## Mn₃O₅(OH) (Cm, #8)
r2SCAN+U results
V/N: 9.3 Å³/atom

## ScZr₂TaO (P4/mmm, #123)
r2SCAN results
density of states at the Fermi level with spin-orbit coupling: 0.60 per eV per atom
cohesive energy Ec including the spin-orbit interaction: 6.28 eV per atom

## Ba₂SnTe₄ (P2₁/m, #11)
r2SCAN+rVV10 results
nearest-neighbour bond length d(Sn–Te): 2.74 Å
nearest-neighbour bond length d(Ba–Te): 3.51 Å

## KAgOsBr₆ (P312, #149)
r2SCAN+rVV10 results
basal-plane hole effective mass: 2.9 m₀

## TiMnFe (Imma, #74)
r2SCAN results
normalized volume derivative of the magnetic moment, (V/M)(dM/dV): 1.78
bulk modulus (K): 121 GPa

## layered LiCoO2 (R-3m), on the r2SCAN+U structure
DD-r2SCANH results
computed minimum direct band gap: 4.49 eV

## Cs2PaOBr5 (I4mm)
r2SCAN+rVV10 results
E_hull: 27 meV/atom
E_coh per atom: 4.25 eV per atom
mass density: 4.72 g cm⁻³
SOC-corrected formation energy: -2.181 eV per atom

## Ga₂VMoO₆ (C2/c, #15)
r2SCAN+U results
first-order pressure coefficient of the electronic gap: -9.4 meV/GPa
computed derivative of the band gap with respect to ln V: 1.35 eV
computed logarithmic volume derivative of the minimum direct bandgap: 1.09 eV
normalized volume derivative of the magnetic moment, (V/M)(dM/dV): 0.20
bulk modulus (K): 143 GPa

## NaCl-type YSb
HSE06 with spin–orbit coupling results
number density of carriers of each sign without doping at room temperature: 3.9e+20 cm^-3
number density of carriers of each sign without doping at 600 K: 4e+20 cm^-3
number density of carriers of each sign without doping at 900 K: 4.2e+20 cm^-3

## Y₃PdGa₃Si₂ (P6̄2m, #189)
r2SCAN results
Fermi-level density of states: 0.37 per eV per atom

## ZnFeGeO₄ (P4₁22, #91)
HSE06 results
size of the largest magnetic moment inside any iron atomic sphere: 3.46 μ_B

## TiPt₃Cu₂ (Cmmm, #65)
r2SCAN results
remark: metallic, and in good metals electrons carry most of the heat
Pugh ratio (K/G): 2.50
longitudinal wave velocity: 4.75 km s⁻¹
transverse speed of sound: 2.42 km s⁻¹
vm: 2.72 km s⁻¹
T_Debye: 336 K
minimum lattice thermal conductivity: 0.92 W/(m K)

## GeVO₄ (I4₁md, #109)
r2SCAN+U results
first-order pressure coefficient of the electronic gap: 0.1 meV/GPa
computed derivative of the band gap with respect to ln V: -0.02 eV
computed logarithmic volume derivative of the minimum direct bandgap: -0.10 eV
normalized volume derivative of the magnetic moment, (V/M)(dM/dV): 0.54
bulk modulus (K): 256 GPa

## C₁₀H₇Br₃N₂O (P1̄, #2)
r2SCAN with spin–orbit coupling results
magnitude of the valence-band spin splitting: 0.00 meV
valence-band linear Rashba/Dresselhaus spin-splitting coefficient: 0.00 eV Å
spin-orbit-induced spin splitting in the conduction band: 0.00 meV
CB spin-splitting coefficient α: 0.00 eV Å

## gamma-NaAlO₂
r2SCAN results
Kurtz–Perry effective second-harmonic generation coefficient dKP: 0.00 pm/V
maximum SHG coefficient d for parallel pump and harmonic polarizations: 0.00 pm/V

## Bi₂Al₃P₃S₃ (Pmm2, #25)
PBEsol results
V/N: 25.3 Å³/atom

## Sc2SbTe (R3m)
r2SCAN+rVV10 results
imaginary dielectric function ε2 (interband only) at 3 eV: 9.8
imaginary dielectric function ε2 (interband only) at 5 eV: 8.5

## ScZrAu (Cmcm, #63)
r2SCAN results
electric field gradient (EFG) Vzz at scandium nuclei: -0.88 ×10²¹ V/m²
EFG asymmetry parameter η at the Sc site: 0.42
magnitude of CQ(Sc): 4.70 MHz
frequency of the uppermost Sc NQR line: 0.989 MHz
electric field gradient (EFG) Vzz at zirconium nuclei: 9.90 ×10²¹ V/m²
EFG asymmetry parameter η at the Zr site: 0.09

## LuY₇O₁₂ (I2₁2₁2₁, #24)
r2SCAN results
maximum phonon frequency: 622 1/cm
highest zone-center longitudinal optical phonon frequency: 622 1/cm
phonon band center: 320 1/cm
Debye temp. (from avg. phonon frequency): 613 K
largest frequency gap in the phonon band structure: 28 1/cm
zero-point vibrational energy: 59.4 meV/atom

## α-CuN₃
revPBE+D3 results
high-frequency dielectric constant: 6.33

## rock-salt ScN (Fm3̄m, #225)
SOGGA results
V/N: 11.1 Å³/atom
lab value: volume = 11.46 Å³/atom (diffraction)

## Li₃Pm₂TmSe₆ (C2/m, #12)
r2SCAN shifted to the HSE06 gap results
remark: 4f levels left out
computed absorption onset relative to the band gap: 1.06 eV
energy at which direct absorption first reaches 10 per micrometre: 3.39 eV
α at 589 nm (direct transitions only): 0.00 per μm
limiting efficiency of a 0.5-micrometre-thick solar cell based on the direct absorption spectrum: 1.8 %

## DyMg2Zn (F-43m)
r2SCAN results
mass density: 5.36 g cm⁻³
formation energy with respect to competing phases: 40 meV/atom
total density of states (TDOS) at EF: 0.40 per eV per atom

## NaMgAsO₄ (Pnma, #62)
r2SCAN results
4s-projected electron count per As site in the occupied bands: 0.5
occupied As 4s band centre relative to the VBM: -7.79 eV
4p-projected electron count per As site in the occupied bands: 1.2
occupied As 4p band centre relative to the VBM: -4.26 eV
2p-projected electron count per O site in the occupied bands: 5.1
occupied O 2p band centre relative to the VBM: -1.95 eV

## ordered Hf₀.₅Zr₀.₅O₂ (Pc, #7), Al_Hf-Ga_Hf pair, modeled as an ordered alloy
PBE0 results
remark: the host may rearrange around Al_Hf–Ga_Hf(0)
complex binding energy (Al_Hf[0] + Ga_Hf[0] -> (Al_Hf-Ga_Hf)[0], > 0 is attractive): 1.69 eV

## CsCl-type TmAu
r2SCAN+D3 results
formation energy from the elements: -0.97 eV per atom

## Cd3HgS4 (Pmm2)
PBEsol results
computed bandgap: 0.56 eV

## NaHgSbSe₄ (I4̄, #82)
PBEsol results
V/N: 32.1 Å³/atom

## TlSnS3 (P-1)
r2SCAN+rVV10 results
me*: 0.61 m₀

## β-SbO₂ (C2/c, #15), conduction-band electrons
r2SCAN with spin–orbit coupling results
thermoelectric power at room temperature and a carrier density of 1e+18 cm⁻³: -539 μV/K
thermoelectric power at room temperature and a carrier density of 1e+19 cm⁻³: -341 μV/K
thermoelectric power at room temperature and a carrier density of 1e+20 cm⁻³: -152 μV/K
thermoelectric power at room temperature and a carrier density of 1e+21 cm⁻³: -33 μV/K

## ZnGeO₃ (Amm2, #38)
r2SCAN results
G-modulus: 39.3 GPa
Young's modulus: 105 GPa
Poisson's ratio: 0.33
mass density: 4.35 g cm⁻³
bulk modulus (K): 87.8 GPa
universal elastic anisotropy index: 2.4

## La₂Ag₆Al₉ (P6/mmm, #191)
r2SCAN results
imaginary dielectric function ε2 (interband only) at 0.5 eV: 67
imaginary dielectric function ε2 (interband only) at 0.75 eV: 54
imaginary dielectric function ε2 (interband only) at 1 eV: 44
imaginary dielectric function ε2 (interband only) at 1.25 eV: 34
imaginary dielectric function ε2 (interband only) at 1.5 eV: 26
imaginary dielectric function ε2 (interband only) at 2 eV: 23